Simulation summary

r²SCAN predicts that NdPt2 (space group Fd-3m) has an energy of formation of -1.1 eV/atom. In experiments on it, the formation enthalpy is -293.8 kJ/mol (powder, direct synthesis calorimetry).
r²SCAN+U+rVV10 predicts that Cl10Cs3OW2 (space group No. 139) has an energy of formation of -1.7 eV/atom.
r²SCAN+U gives a random alloy of Lu0.5Y0.5VO3 (space group No. 62) an energy of formation of -3.3 eV/atom.
r²SCAN+rVV10 predicts that Fr2NaCmBr6 (space group No. 225) has an energy of formation of -2.0 eV/atom.
OFR2 gives Ga2InSn (space group No. 123) an energy of formation of 0.1 eV/atom.
LDA predicts that AlAuCd2Te4 (space group No. 121) (remark: doubtful: it includes the strain energy of another functional's geometry) has an energy of formation of -0.3 eV/atom.
r²SCAN+rVV10 gives SnGeSi3 (space group R3m) an energy of formation of 0.1 eV/atom.
r²SCAN gives a random alloy of Lu2Ru0.5Ti1.5O7 (space group Fd-3m) an energy of formation of -3.3 eV/atom.
r²SCAN gives MgCo6GaC2 (space group Fm-3m) an energy of formation of 0.0 eV/atom.
HSE06 predicts that Ag2GePbS2Se2 (space group No. 5) has an energy of formation of -0.4 eV/atom.
AM05 gives sodium hydride (space group No. 225) an energy of formation of -0.2 eV/atom. Experiment gives it a formation enthalpy of -56.9 kJ/mol, or -0.2949 eV/atom (rock salt (B1), 298 K).
MACE-MPA-0 (a learned potential that was trained on PBE), at its own relaxed structure and not DFT's predicts that GeMnRu2 (space group No. 225) has an energy of formation of -0.3 eV/atom.
HSE06 predicts that CTA (AsCsO5Ti) has an energy of formation of -2.2 eV/atom.
r²SCAN predicts that beta-cadmium orthotellurate has an energy of formation of -1.3 eV/atom.
HSE06 gives InS4 (space group I-4) an energy of formation of -0.1 eV/atom.
PBEsol gives Y4HfTi3O14 (space group R-3m) an energy of formation of -3.5 eV/atom.
HSE06 gives BeLi2Br4 (space group I-42m) an energy of formation of -1.5 eV/atom.
MACE-MPA-0 (machine-learned potential) predicts that CrFe10V3 (space group No. 38) has an energy of formation of 0.0 eV/atom.
revPBE+D3 gives fcc palladium hydride an energy of formation of -0.1 eV/atom.
r²SCANh predicts that tetragonal tungsten trioxide (space group No. 129) has an energy of formation of -2.3 eV/atom. Experiment gives WO3 (yellow, P21/c) a formation enthalpy of -840 kJ/mol, or -2.18 eV/atom (298 K).
r²SCAN+D4 gives 2H-tantalum diselenide (space group No. 194) an energy of formation of -0.9 eV/atom.
SevenNet-0+D3(BJ) (machine-learned potential) gives AsF4O4Sb3 (space group No. 1) an energy of formation of -1.8 eV/atom.
HSE06 gives ordered Si0.5Sn0.5O2 (space group No. 65) (remark: doubtful: it includes the strain energy of another functional's geometry) an energy of formation of -2.1 eV/atom.
r²SCAN gives ordered Hf0.5Ti0.5Al (space group No. 123) an energy of formation of -0.4 eV/atom.